[DFT-PBEsol] tetragonal NbNi₂Zn₃ [P4/mmm], (101) surface plane, 10.9 Å film: surface energy = 2.19 J/m2
[PET-OMat-S (machine-learned potential)] monoclinic RbKMoCl₄Br₂ [C2]: highest Γ-point phonon frequency of the simulation cell = 303.5 cm⁻¹
[DFT-r2SCAN] tetragonal NaBaAgSnS₄ [I4̄], at 3 GPa: lowest optical phonon frequency at Γ (imaginary shown as negative) = 33.58 cm⁻¹, average ε∞ = 5.289, n∞ (orientational average) = 2.300, double refraction (ne − no) = -0.115
[DFT-r2SCAN] cubic Sr₄CaB₃N₆ [Im3̄m]: B0 = 85 GPa
[RPA+ on r2SCAN's orbitals] α-quartz SiO₂, vacancy-mediated N diffusion on the O sublattice, -1 charge state (remark: At the highest saddle the closed shell isn't the lowest electronic state; this method missed its lab check): barrier height for migration in the [0 0 1] direction = 4.84 eV
[AMSET without the carriers' screening of phonons (r2SCAN's bands fitted to HSE06's, with spin-orbit coupling)] stannite Cu₂ZnSiTe₄ [I4̄2m], temperature: 600, bands: hse06, carriers: holes, doping: 19: AMSET-predicted Seebeck coefficient α at nh = 10¹⁹ cm⁻³ and T = 600 K = 346 μV/K, p-type PF_max (AMSET, 600 K) = 30.4 μW/(cm K²), (S²σ)_max for hole doping along the highest-PF axis (AMSET, T = 600 K) = 30.7 μW/(cm K²), p-type power factor anisotropy at 600 K (AMSET, best-axis peak over worst-axis value at the same doping) = 1.0, maximum p-type thermoelectric figure of merit at 600 K (assumed κL) = 1.04
[r2SCAN+rVV10 shifted to the HSE06 gap] rhombohedral C₁₅H₂₄CrN₃ [R3]: refractive index for 589 nm light polarised normal to the c axis = 1.74, refractive index along the c axis at 589 nm = 1.70
[r2SCAN with spin–orbit coupling] tetragonal KMgBi [P4/nmm] (remark: The undoped crystal's own electrons and holes change the coefficient by 10 μV/K or more up to 10¹⁸ per cm³ at 600 K and up to 10¹⁹ at 900 K, and the second set's often at heavier doping and lower temperature too. Those values, of which some even have their sign reversed, hang on the gap, and on giving electrons and holes the same relaxation time. r2SCAN usually makes a gap too narrow. HSE06 gives these bands a gap of 0.46 eV): thermopower S (undoped, a direction, 600 K) = -174 μV/K, thermopower S (undoped, a direction, 900 K) = -127 μV/K, c-axis Seebeck coefficient αc (undoped, T = 900 K) = -345 μV/K
[DFT-r2SCAN] La6AuSi2 [Immm]: minimum Si–Si interatomic distance = 2.38 angstrom, La–Si nearest-neighbor distance = 3.06 angstrom, La–Au nearest-neighbor distance = 3.19 angstrom
[r2SCAN with spin–orbit coupling] monoclinic Ag₂TeO₃ [P2₁/c]: spin splitting of the valence band = 0.00 meV, coefficient α of the SOC-induced valence-band spin splitting = 0.00 eV Å, conduction-band spin splitting = 0.00 meV, spin-splitting strength α in the conduction band = 0.00 eV Å
[MACE-MPA-0 (machine-learned potential)] hexagonal Sr₂Ag₂PSb [P6̄m2], at 1.5 GPa: V/N = 25.4 Å3/atom
[r2SCAN+rVV10] tetragonal Cd₂SnSiAs₄ [I4̄]: bulk modulus divided by modulus of rigidity = 2.18, longitudinal acoustic velocity = 4.36 km/s, transverse acoustic velocity = 2.32 km/s, average sound speed v_avg = 2.60 km/s, TD = 262 K, glass limit of κ_lat = 0.57 W/m·K
[DFT-r2SCAN] CdPt(PO4)2 [C2/m]: density-of-states mass of conduction electrons = 6.8 m_e, effective DOS Nc (T = 300 K) = 4.4e+20 cm^-3, ΔE to next CB = 0.64 eV, effective hole mass = 3.7 m_e, DOS effective mass m*_DOS (holes) = 4.9 m_e, VB effective density of states at room temperature = 2.7e+20 cm^-3
[DFT-r2SCAN] tetragonal MgNb₂Ni₉ [P4/mmm]: density of states at the Fermi level = 0.21 per eV per atom
[DFT-r2SCAN] tetragonal La₂Pt₄Zn₃Sn [P4̄m2]: average La Bader charge = 1.70 e, average Pt Bader charge = -1.21 e, average Zn Bader charge = 0.33 e, average Sn Bader charge = 0.47 e
[r2SCAN with spin–orbit coupling] cubic HfCoRhAl [F4̄3m]: orbital moment of Co for c-axis magnetisation = 0.051 Bohr magnetons, orbital moment of Rh for c-axis magnetisation = 0.015 Bohr magnetons, orbital moment of Co for a-axis magnetisation = 0.048 Bohr magnetons
[DFT-r2SCAN] monoclinic ScHf₂ZrAs₄ [P2/m]: elastic tensor component C46 = 39.3 GPa
[DFT-r2SCAN] tetragonal LaOBr [P4/nmm]: shear modulus μ = 28 GPa, E-modulus = 68 GPa
[r2SCAN with HSE06 band edges] MgHgO2 [R-3m], La on Hg's site (remark: further charges may be stable): unpaired electron number in the q = +2 state = 1, unpaired electron number in the q = +1 state = 0.00, unpaired electron number in the q = 0 state = 1
[RPBE] Fe2P-type Pd₂Si: lattice parameter a = 6.559 angstrom, c-axis lattice parameter = 3.557 angstrom [observed: a = 6.48, c = 3.42 Å (C22)]
[r2SCAN+rVV10 shifted to the HSE06 gap] monoclinic K₂HfSnTe₄ [P2/m]: real part of the refractive index for E ∥ a at 589 nm = 2.41, refractive index nb at 589 nm = 2.54, RI (λ = 589 nm, ⊥ ab plane) = 2.97
[DFT-r2SCAN] cubic Cd₄SiGeO₈ [F4̄3m]: lowest optical phonon frequency at Γ (imaginary shown as negative) = 59.94 cm⁻¹, average ε∞ = 4.182, n∞ (orientational average) = 2.045, double refraction (ne − no) = 0.000
[BLYP] CsCl-type ZrCo: V/N = 16.9 Å3/atom [observed: volume 16.09 Å³/atom (diffraction)]
[r2SCAN+rVV10] Ni(001)/rutile-structured GeO₂(101) stack: interfacial distance = 1.32 angstrom
[rVV10] orthorhombic InGaSe₃ [Cmc2₁], nanosheet, 1 layer: cleaving energy = 0.34 J/m2
[DFT-r2SCAN] tetragonal SrMgAsF [P4/nmm]: absolute value of the nuclear quadrupole coupling constant of magnesium = 0.919 MHz, highest pure quadrupole resonance frequency of magnesium = 0.276 MHz, electric field gradient (EFG) Vzz at arsenic nuclei = 0.47 ×10²¹ V/m², electric field gradient asymmetry η at the arsenic nucleus = 0.00, absolute value of the nuclear quadrupole coupling constant of arsenic = 3.53 MHz, highest pure quadrupole resonance frequency of arsenic = 1.77 MHz
[DFT-r2SCAN] Hf2Ni3AgAl2 [P3m1]: mean imaginary part of the interband dielectric function from 800 to 2500 nm = 28
[DFT-r2SCAN] tetragonal Ni₁₂IrZn₃ [P4/mmm]: density of states at the Fermi level = 0.78 per eV per atom
[r2SCAN with HSE06 band edges] crystalline W₃Pt/ZrO₂ gate stack, with 4.5 interfacial O atoms per nm² (remark: a learned potential made the glass; doubtful): p-type Schottky barrier height = 3.396 eV
[DFT-r2SCAN] monoclinic Cs₂CaZn₂S₄ [C2/m], +2% uniaxial strain along [010]: calculated E_gap = 3.10 eV
[DFT-PBEsol] monoclinic Pt₃Ag₂Cu₂ [C2/m]: N(E) within ~0.4 eV of EF = 0.601 states/eV per atom
[MACE-MPA-0 (machine-learned potential)] trigonal Sn₃Si₄C₅ [P3m1]: lowest optical phonon frequency at Γ (imaginary shown as negative) = 29.75 cm⁻¹